Experimental results

- CsTiBr3 (hexagonal, P63/mmc, Z = 2): volume of the conventional unit cell (experimental) 311.4 Å³, or 31.14 Å³ per atom
- RbI (NaCl type, Fm-3m, 8 atoms per cell, powder, 300 K, X-ray diffraction): volume of the conventional unit cell (experimental) 396.5 Å³, or 49.56 Å³ per atom
- GdH3 (LaF3 type (tysonite), P63/mmc, Z = 2): volume of the conventional unit cell (experimental) 80.85 Å³, or 10.11 Å³ per atom
- MnO (NaCl type, Fm-3m, Z = 4, 298 K): volume of the conventional unit cell (experimental) 87.53 Å³, or 10.94 Å³ per atom
- Hg3SbAsS3 (P21/c, 32 atoms per cell, diffraction): volume of the conventional unit cell (experimental) 791.8 Å³, or 24.74 Å³ per atom
- HoSb (NaCl type, Fm-3m, Z = 4): volume of the conventional unit cell (experimental) 230.5 Å³, or 28.81 Å³ per atom
- Sr2InF7 (P21/c, Z = 4, diffraction): volume of the conventional unit cell (experimental) 552.4 Å³, or 13.81 Å³ per atom
- Li2MnO3 (C2/m, Z = 4, diffraction): volume of the conventional unit cell (experimental) 197.7 Å³, or 8.24 Å³ per atom
- PBr2N (P-1, 40 atoms per cell, diffraction): volume of the conventional unit cell (experimental) 1027 Å³, or 25.67 Å³ per atom
- Bi8Se7 (P-3m1, Z = 3): volume of the conventional unit cell (experimental) 1321 Å³, or 29.35 Å³ per atom
- K2Th3Cr7O38 (Ama2, 200 atoms per cell, 110 K, diffraction): volume of the conventional unit cell (experimental) 3404 Å³, or 17.02 Å³ per atom
- ZrFeCl6 (P-31c, 16 atoms per cell, diffraction): volume of the conventional unit cell (experimental) 403.1 Å³, or 25.20 Å³ per atom
- CrInCo2 (Fm-3m, Z = 4, powder diffraction): volume of the conventional unit cell (experimental) 222.5 Å³, or 13.91 Å³ per atom
- NdMn12 (I4/mmm, 26 atoms per cell, diffraction): volume of the conventional unit cell (experimental) 360.7 Å³, or 13.87 Å³ per atom
- C3H2S (P-1, 24 atoms per cell, 140 K, diffraction): volume of the conventional unit cell (experimental) 286.4 Å³, or 11.93 Å³ per atom
- PdAs2 (pyrite, Pa-3, Z = 4, 298 K): volume of the conventional unit cell (experimental) 214.4 Å³, or 17.87 Å³ per atom
- Sr3Mo2O7 (I4/mmm, Z = 2, powder, X-ray diffraction): volume of the conventional unit cell (experimental) 324 Å³, or 13.50 Å³ per atom
- C12H14CuN4O5 (C2, 72 atoms per cell, 293 K, diffraction): volume of the conventional unit cell (experimental) 679 Å³, or 9.43 Å³ per atom
- NaGdTiO4 (tetragonal, P4/nmm, 14 atoms per cell, X-ray diffraction): volume of the conventional unit cell (experimental) 177.1 Å³, or 12.65 Å³ per atom
- Al4P3H3O15 (C2/c, 100 atoms per cell, diffraction): volume of the conventional unit cell (experimental) 954.3 Å³, or 9.54 Å³ per atom
- H7C6Br2NO (P21/c, Z = 4, 120 K, diffraction): volume of the conventional unit cell (experimental) 860.8 Å³, or 12.66 Å³ per atom
- BeNi (cP2, Pm-3m, Z = 1): volume of the conventional unit cell (experimental) 18.19 Å³, or 9.10 Å³ per atom
- Au5Ca (C15b, F-43m, 24 atoms per cell): volume of the conventional unit cell (experimental) 464.9 Å³, or 19.37 Å³ per atom
- LaOCl (PbFCl type, P4/nmm, 6 atoms per cell): volume of the conventional unit cell (experimental) 115.9 Å³, or 19.31 Å³ per atom
- PtHg2 (PtHg2 type, tetragonal, P4/mmm, Z = 1): volume of the conventional unit cell (experimental) 63.77 Å³, or 21.26 Å³ per atom
- ZrCoF6 (Fm-3m, 32 atoms per cell, diffraction): volume of the conventional unit cell (experimental) 509.9 Å³, or 15.93 Å³ per atom
- Ce (P63/mmc, 2 atoms per cell, diffraction): volume of the conventional unit cell (experimental) 68.76 Å³, or 34.38 Å³ per atom
- TmRe2 (MgZn2 type (C14), P63/mmc, Z = 4): volume of the conventional unit cell (experimental) 217.9 Å³, or 18.16 Å³ per atom
- RhMnSb (C1_b half-Heusler, F-43m, Z = 4, 298 K): volume of the conventional unit cell (experimental) 232.8 Å³, or 19.40 Å³ per atom
- Gd3Ga5O12 (garnet, Ia-3d, Z = 8, single crystal, Czochralski grown, slightly Gd-rich): volume of the conventional unit cell (experimental) 1899 Å³, or 11.87 Å³ per atom
- Bi2I4O13 (P212121, 76 atoms per cell, 163 K, diffraction): volume of the conventional unit cell (experimental) 1187 Å³, or 15.62 Å³ per atom
- HoAl3(BO3)4 (R32, hexagonal axes, 60 atoms per cell, single crystal, 100 K, single-crystal X-ray diffraction): volume of the conventional unit cell (experimental) 539.9 Å³, or 9.00 Å³ per atom